Simulation summary

r2SCAN meta-GGA gives CaCo2O4 in Pnma an E_hull of 34 meV per atom, a cohesive energy of 5.18 eV per atom and a ρ_calc of 5.66 g/cm³.
HSE06 + SOC predicts that electrons in the conduction band of rock-salt SnS has a peak thermoelectric power factor per relaxation time at 300 K of 19 ×10¹⁰ W/(m K² s), a peak thermoelectric power factor per relaxation time at 600 K of 34 ×10¹⁰ W/(m K² s) and a peak thermoelectric power factor per relaxation time at 900 K of 58 ×10¹⁰ W/(m K² s).
r2SCAN + SOC predicts that Fe2Ni6Ir in C2/m has a μ₀M_spin of 1.26 T.
r2SCAN meta-GGA gives SrCaZnP2 in Cmc21 a bulk elastic modulus of 45 GPa.
DFT (PBEsol) predicts that Ca2V2O7 in P-1 (+2% (001) biaxial strain) has a lowest zone-center optical phonon frequency (negative if imaginary) of 62.88 cm-1, an ε_∞ (isotropic average) of 4.027 and a n_∞ (orientational average) of 2.007.
SCAN predicts that sulvanite-type Cu3NbS4 has a volume of 20.4 Å³/atom. As measured, it has a volume of 20.80 Å³/atom (294 K, diffraction).
r2SCAN meta-GGA predicts that ordered Hf0.5Ti0.5Sb0.5P0.5 in P-3m1 has a ħω_p of 2.38 eV, a Fermi velocity v_F (rms) of 3.71 ×10⁵ m/s, a ρ_0λ product of 35.6 ×10⁻¹⁶ Ω m², a smallest principal plasma frequency of 2.03 eV, a max. plasma freq. of 2.53 eV and a ρλ product along the best axis of 30.9 ×10⁻¹⁶ Ω m².
r2SCAN meta-GGA predicts that the (31-1) surface of Y2Rh2In3 in C2/m (ending in Rh over Y) has an E_surf of 1.03 J m-2.
HSE06+BSE gives wurtzite BeO in P63mc (+4.5% shear strain between [1-100] and [11-20]) a binding energy E_b of the lowest-energy direct exciton of 0.650 eV, an excitation energy of the lowest-lying bright excitonic state of 8.816 eV and a n(589 nm) with excitonic effects of 1.792. In experiments on unstrained BeO (P63mc), the refractive index is 1.71 (average index). In experiments on unstrained BeO (wurtzite, P63mc), the exciton binding energy is 175 meV, or 0.175 eV.
HSE06 hybrid DFT gives C3H12BN in R3m a calculated electronic band gap of 7.99 eV.
HISS predicts that CrCo3 in Pm-3m (remark: doubtful: the cell isn't fully relaxed) has a N(E) within ~0.4 eV of E_F of 0.351 states/eV per atom, a DOS spin polarization near E_F of -48.60 % and a largest atomic spin magnetic moment of 3.113 μB.
r2SCAN meta-GGA gives Sc2HfSi in P42/n a ρ_calc of 5.91 g/cm³, an E_compound − E_competing phases of 89 meV per atom and a total density of states (TDOS) at E_F of 0.98 per eV per atom.
r2SCAN meta-GGA predicts that DyMoO4Br in P-1 has a single-crystal elastic constant C24 of -2.1 GPa, a single-crystal elastic constant C25 of 0.6 GPa, a single-crystal elastic constant C26 of 7.6 GPa, a single-crystal elastic constant C34 of 3.7 GPa, a single-crystal elastic constant C35 of 5.4 GPa and a single-crystal elastic constant C36 of 1.1 GPa.
HSE06 hybrid DFT gives RuPt in P-3m1 (remark: doubtful: it includes the strain energy of another functional's geometry) a formation energy per atom of 0.02 eV per atom.
rev-vdW-DF2 gives ordered Hf0.25Zr0.25Ti0.5Te2 in P2/m (m/n superlattice, m = 1, n = 1) a formation energy per atom of -0.78 eV per atom.
r2SCAN+rVV10 gives Sc2Nb3Si3 in Amm2 a magnetization M of 0.00 μB/atom.
r2SCAN meta-GGA gives Sr2Rh4Sn3As in P-4m2 an interband imaginary permittivity ε″ at 3 eV of 7.8 and an interband imaginary permittivity ε″ at 5 eV of 6.2.
r2SCAN meta-GGA predicts that Ta2Mn in Cmcm has a bulk resistivity times mean free path along the axis where the product is largest of 22.2 ×10⁻¹⁶ Ω m².
r2SCAN meta-GGA gives Bi2PtO4 in P4/ncc a Bi 6s PDOS at E_F (states/eV/Bi atom) of 0.008, a Bi 6p PDOS at E_F (states/eV/Bi atom) of 0.097, a Pt 5d PDOS at E_F (states/eV/Pt atom) of 0.60 and an O 2p PDOS at E_F (states/eV/O atom) of 0.033.
DFT (PBEsol) predicts that D019 MoRh3 in P63/mmc has a N(E) within ~0.2 eV of E_F of 0.792 states/eV per atom.
TASK gives ordered NiGe0.5Si0.5 in P4/nmm (-1.5% (001) biaxial strain) (remark: doubtful) a N(E) within ~0.2 eV of E_F of 0.269 states/eV per atom.
optPBE-vdW predicts that NbWMoS6 in Cm (remark: doubtful: it includes the strain energy of another functional's geometry) has a formation energy per atom of -1.05 eV per atom.
HSE06 + SOC predicts that Al0.1875Ga0.8125As0.8125P0.1875/GaAs on GaAs(001) has an E_c(GaAs) - E_c(Al0.1875Ga0.8125As0.8125P0.1875) of -0.214 eV, an E_v(Al0.1875Ga0.8125As0.8125P0.1875) - E_v(GaAs) of -0.166 eV, a calculated bandgap of Al0.1875Ga0.8125As0.8125P0.1875 of 1.684 eV and a calculated bandgap of GaAs of 1.304 eV.
HISS predicts that Al6P2AsSb3 in P3m1 ((11-20)-plane biaxial strain: +3%, cell clamped out of plane) has a calculated electronic band gap of 1.11 eV.